First-principles data

body-centered tetragonal In by PBEsol → volume 25.5 Å3/atom; vs lab value: volume = 25.49 Å³/atom (diffraction)
Y₂Pd₆B (space group R3̄m) by r2SCAN → λ at the reflectance dip 480 nm, dip reflectivity R_dip 47 %
ScMnNi (space group Imma) by r2SCAN → logarithmic volume derivative of the magnetic moment 0.77, B 110 GPa
BaSrAgBi (space group F4̄3m), (111) biaxial strain, ε = +3% by GW (G₀W₀@r²SCAN) → calculated minimum direct band gap 0.696 eV
Pt₇Ni (space group Fm3̄m), [111] axis strained uniaxially by -1% by PBEsol+DMFT → largest lasting magnetic moment of any d shell in the paramagnetic regime 0.770 μB, largest instantaneous d-shell magnetic moment 1.053 μB
Tl₂GeBr₂F₂ (space group I4/mmm) by r2SCAN → valence-band hole effective mass within the ab plane 0.45 m₀, mh* along c 35 m₀
HfVO₃ (space group R3̄) by HSE06 → total magnetic moment per atom 0.00 μ_B/atom
CoZrF₆ (space group R3̄) by PBEsol (remark: doubtful: the run may have ended in a false, metastable or unconverged electronic or spin state) → density of states within about 0.2 eV of the Fermi energy 0.933 states/eV per atom, near-EF spin polarization -100 %
β-Si₃N₄, (B_Si–Oᵢ) defect complex by HSE06 (remark: the host may rearrange around B_Si–O_i(-3); B_Si–O_i can rearrange into a lower defect; the host may rearrange around O_i(-2)) → complex binding energy for n-type limit, EF = Ec (positive means attraction) -0.51 eV
La2ScSbTe6 (space group Cm) by HSE06+D3(BJ) → volume 33.3 Å3/atom
Rb₂AsH (space group Cmcm) by r²SCAN+rVV10 → ΔEf -0.46 eV/atom
HfSn₄S₆Se₄ (space group P3m1), (0001) biaxial strain, ε = +0.75% by PET-OMat-S+D3(BJ) (machine-learned potential) → lowest optical phonon frequency at Γ (imaginary shown as negative) 14.64 cm⁻¹
GeSiSe₃ (space group P3̄1m) by r²SCAN+rVV10 → L* (CIELAB colour) 65, a* coordinate in CIELAB color space -1, CIELAB yellow-blue coordinate b* 4, C*ab 4
Pna21 MgGeN2(100) on Fm-3m YN(100) by r²SCAN+rVV10 → W_sep 1.40 J m-2, minimum atom–atom distance between film and substrate 1.98 Å, interface dipole 1.21 eV
CaGeO3 (space group I41/a), (001) surface by r2SCAN (remark: may be polar) → surface energy γ 1.38 J m-2
LiCu₃Re₆Te₃S₈ (space group R3̄c) by DD-r²SCANH with spin-orbit coupling → calculated energy band gap 1.76 eV